[DFT-PBEsol] AlB2-type TaB2 (space group P6/mmm): a = 3.087 angstrom, unit cell dimension c = 3.281 angstrom, volumetric mass density = 12.42 g cm⁻³, mean nearest-neighbor separation = 1.996 angstrom; vs lab value: a = 3.074, c = 3.29 Å (AlB2 type), density 12.6 g/cm³ (AlB2 type, X-ray)
[r²SCANh] TiO2 (space group I4/mmm, tetragonal): magnetic moment = 0.00 μ_B/atom
[r²SCAN+rVV10] Ba(N3)2 (space group P2_1/m, monoclinic): volumetric mass density = 3.31 g cm⁻³, formation energy with respect to competing phases = 53 meV per atom, cohesive energy per atom = 4.72 eV atom⁻¹; vs lab value: density 3.22 g/cm³
[DFT (r2SCAN)] CaNi2Si2 (space group I4/mmm, tetragonal): phonon contribution to the resistivity at room temperature along the best-conducting axis = 12.32 micro-ohm cm, resistivity anisotropy ρ_max/ρ_min = 1.10, electrical resistivity due to phonon scattering at 77 K, calculated with Ziman's formula and the r2SCAN functional = 1.73 micro-ohm cm, temperature coefficient of the phonon-limited resistivity at room temperature in r2SCAN = 0.382 % per K, τ_Drude (300 K, r2SCAN) = 12.3 fs, Drude plasma frequency calculated with r2SCAN = 5.51 eV
[PW91] alpha-MgH2: average volume per atom = 10.1 Å^3/atom; vs lab value: volume 10.27 Å³/atom (diffraction)
[DFT (r2SCAN)] CuNiS4 (space group P2_1/c, monoclinic): plasmonic quality factor −ε1/ε2 at 633 nm = 0.00, R at 633 nm = 26 %, visible light transmittance of a film 10 nm thick = 61 %, polarization-dependent reflectance difference (633 nm) = 4 points, ratio of the second-largest to the largest principal plasma energy = 0.99, CIELAB a* − b* = 15
[DFT-PBEsol] rock-salt SrS (space group Fm-3m): electron effective mass m* = 0.40 mₑ
[rSCAN] CsAu (space group Pm-3m, cubic), (001) biaxial strain, ε = -1%: average volume per atom = 38.9 Å^3/atom; vs lab value: unstrained CsAu (Pm-3m): volume 38.71 Å³/atom (diffraction)
[DFT-PBEsol] wurtzite BeO (space group P6_3mc, hexagonal), (0001) biaxial strain, ε = -1.5%: c33 = 507.7 GPa, c44 = 134.8 GPa, ΔE vs. the undeformed cell = 5.751 meV per atom, half-trace of the in-plane stress tensor (compression negative) = -8.503 GPa, polycrystalline Poisson's ratio ν (Hill average) = 0.228, polycrystalline longitudinal sound velocity = 12.08 km s⁻¹; vs lab value: unstrained BeO (P63mc): C44 145 GPa (from X-ray data), longitudinal speed of sound 12.16 km/s (298 K); unstrained BeO (hexagonal, P63mc): Poisson's ratio 0.26 (ceramic, 99.5% pure); unstrained BeO (wurtzite, P63mc): C33 491.6 GPa (298 K, ultrasonic)
[PET-OMAD-S (machine-learned potential)] Al3AsSb2 (space group P3m1, trigonal): c44 = 26.15 GPa, polycrystalline Poisson's ratio ν (Hill average) = 0.270, hardness (Vickers, empirical estimate) = 4.448 GPa, polycrystalline longitudinal sound velocity = 4.778 km s⁻¹, transverse sound velocity vt of the polycrystalline aggregate = 2.682 km s⁻¹, Debye temperature ΘD from the average sound velocity = 296.2 K
[DFT (r2SCAN)] CaEu2H4Br2 (space group I4/mmm, tetragonal): formation energy from the elements = -1.25 eV atom⁻¹
[DFT-PBE] NbRhSb (space group F-43m, cubic): formation energy from the elements = -0.34 eV atom⁻¹
[DFT-PBEsol] Na2PbO2 (space group I4/mmm, tetragonal), fixed Na2HgO2 cell: mean nearest-neighbor separation = 2.140 angstrom, mean bond length between the Pb site and its 2 nearest neighbours = 2.091 angstrom
[PBEsol with the coupling to phonons] CaZnSi (space group P6_3/mmc, hexagonal): Sommerfeld coefficient = 1.73 mJ/(mol K²)
[DFT (r2SCAN)] K2OsO4 (space group I4/mmm, tetragonal) (remark: the magnetic order is undecided): maximum local magnetic moment = 0.44 Bohr magnetons, magnetization = 0.15 T, absolute DOS spin polarization at EF = 73 %, E(lowest non-FM order) − E(FM) = 0.0 meV per magnetic atom
[r²SCAN+rVV10] Ba2NbSbO6 (space group R3, rhombohedral): volumetric mass density = 6.10 g cm⁻³, cohesive energy per atom = 5.85 eV atom⁻¹